| crystal | space group | case | functional | remark | result | experimental value |
|---|---|---|---|---|---|---|
| film of fcc Cu(111) on rhombohedral PdCoO2(0001) | - | - | r2SCAN+rVV10 | - | work of separation (WoS) 4.29 J m-2; shortest interatomic distance across the interface 2.38 Å; ΔΦ (Cu relative to PdCoO2) 0.477 eV | - |
| C2/m Pt3Si(10-1) on Cmce BaB2Se6(001) | - | - | r2SCAN+rVV10 with HSE06 band edges | this method failed a lab check: a barrier's change between two metals on one substrate | n-type barrier height 1.44 eV; p-type barrier height 1.15 eV | - |
| SrFe2S4O12 | No. 10 | - | r2SCAN+U | - | electron effective mass at 16° from [101] 45 m₀ | - |
| Pt9ZrMg2 | No. 123 | - | DFT (r2SCAN) | - | cell volume per atom 16 Å³/atom | - |
| AlCuPt2 | No. 139 | - | PET-MAD-S 1.6 (machine-learned potential) | - | Voigt–Reuss–Hill shear modulus 77.55 GPa; E_VRH 205.0 GPa; elastic stiffness c11 284.7 GPa; elastic stiffness c12 153.7 GPa; elastic stiffness c13 155.6 GPa; elastic stiffness c33 234.4 GPa | - |
| C6H20I4N2O2Pb | No. 14 | - | r2SCAN+rVV10 shifted to the HSE06 gap | - | RI (589 nm, ⊥ bc plane) 2.08; refractive index along the c axis at 589 nm 2.18; n_b(589 nm) 2.21 | - |
| Co2YP2 | No. 129 | - | PET-OMat-S (machine-learned potential) | - | Voigt–Reuss–Hill shear modulus 72.54 GPa; E_VRH 188.7 GPa; elastic stiffness c11 232.4 GPa; elastic stiffness c12 114.1 GPa; elastic stiffness c13 116.7 GPa; elastic stiffness c33 259.2 GPa | - |
| LaPS | No. 62 | - | r2SCAN+SOC | The undoped crystal's own electrons and holes change the coefficient by 10 μV/K or more up to 10¹⁹ per cm³ at 600 K and up to 10²⁰ at 900 K, and the second set's often at heavier doping and lower temperature too. Those values, of which some even have their sign reversed, hang on the gap, and on giving electrons and holes the same relaxation time. r2SCAN usually makes a gap too narrow. HSE06 gives these bands a gap of 0.73 eV | thermoelectric power of the undoped crystal parallel to the c axis at room temperature -803 μV/K; thermoelectric power of the undoped crystal parallel to the c axis at 600 K -439 μV/K; thermoelectric power of the undoped crystal parallel to the c axis at 900 K -319 μV/K | - |
| IrRh4Y5 | No. 123 | - | DFT (r2SCAN) | - | net magnetic moment μ 0.0 μB per atom | - |
| PtPd2Ti | No. 63 | - | DFT (r2SCAN) | - | interband imaginary permittivity ε″ at 3 eV 27; interband imaginary permittivity ε″ at 5 eV 6.9 | - |
| scheelite-type MoCaO4 | No. 88 | -2% equibiaxial strain in (001) | HSE06+BSE | - | binding energy E_bind of the lowest momentum-direct exciton 1.329 eV; E_X (lowest bright state) 3.888 eV; n_BSE(589 nm) 2.117 | unstrained MoCaO4 (powellite, tetragonal, I41/a): refractive index 1.974 (at 589 nm) |
| SrB4O7 | P41212 | - | G0W0 with the Bethe-Salpeter equation (from r2SCAN) | estimated for the indirect exciton, with the direct one at 10.04 eV | computed optical band gap (G0W0-BSE) 9.69 eV | SrB4O7 (orthorhombic Pmn21): optical gap 10.33 eV (optical absorption edge) |
| SnSr2O4 | No. 64 | Sr vacancy, under the most favorable growth conditions for the defect | r2SCAN with HSE06 band edges | - | formation energy ΔE_f with the Fermi level at the center of the bandgap 1.87 eV | - |
| Cu6NiSc2 | No. 12 | - | DFT (r2SCAN) | - | ρλ along the worst axis 18.6 ×10⁻¹⁶ Ω m² | - |
| MgSrCl4 | No. 13 | - | DFT (r2SCAN) | - | net magnetic moment μ 0.0 μB per atom | - |
| AgBaP | No. 194 | - | r2SCAN+SOC | The undoped crystal's own electrons and holes change the coefficient by 10 μV/K or more up to 10¹⁸ per cm³ at 600 K and up to 10¹⁹ at 900 K, and the second set's often at heavier doping and lower temperature too. Those values hang on the gap, and on giving electrons and holes the same relaxation time. r2SCAN usually makes a gap too narrow. HSE06 gives these bands a gap of 0.74 eV | S (undoped, 300 K) 256 μV/K; S (undoped, 600 K) 154 μV/K; S (undoped, 900 K) 110 μV/K | - |
| VTi2Se4 | No. 8 | - | DFT (r2SCAN) | - | enthalpy of formation -1.3 eV per atom | - |
| C11H10AgN3O3 | P2/c | - | r2SCAN+rVV10 | - | electron band mass 3.20 m₀ | - |
| C18H15N3O | No. 4 | - | r2SCAN+rVV10 | - | mean atoms-in-molecules (AIM) charge on C 0.09 e; mean atoms-in-molecules (AIM) charge on H 0.07 e; mean atoms-in-molecules (AIM) charge on O -1.16 e; mean atoms-in-molecules (AIM) charge on N -0.53 e | - |
| ZnB3O7H3 | No. 14 | - | hybrid DFT (HSE06) | - | computed band gap 6.9 eV | - |
| In3Ir2MgCa2 | No. 8 | - | DFT (r2SCAN) | - | principal component of the electric field gradient at the magnesium site 1.59 ×10²¹ V/m²; Mg quadrupolar asymmetry parameter η_Q 0.44; abs(C_Q) for Mg 7.65 MHz; highest nuclear quadrupole resonance frequency of magnesium 2.22 MHz | - |
| RbH3S2 | No. 2 | - | r2SCAN+rVV10 | - | m_e* (DOS) 0.38 m₀; effective density of states for electrons at room temperature 5.9e+18 cm⁻³; energy separation to the next conduction band 0.56 eV; hole effective mass m_p* 4.3 m₀; density of states effective mass of holes 8.7 m₀; valence band effective density of states N_v at room temperature 6.4e+20 cm⁻³ | - |
| Zn2Pt3Ti3 | No. 71 | - | DFT (r2SCAN) | - | computed band gap 0.0 eV | - |
| Ga2Be3Si6O18 | No. 192 | - | DFT (r2SCAN) | with most of the surface rearranged | mean specific surface energy of the Wulff polyhedron 1.62 J m-2; Wulff area fraction of the main facet family 55 %; elongation of the crystal's equilibrium form 1; nanoparticle formation energy (size 5 nm) -2.700 eV per atom | - |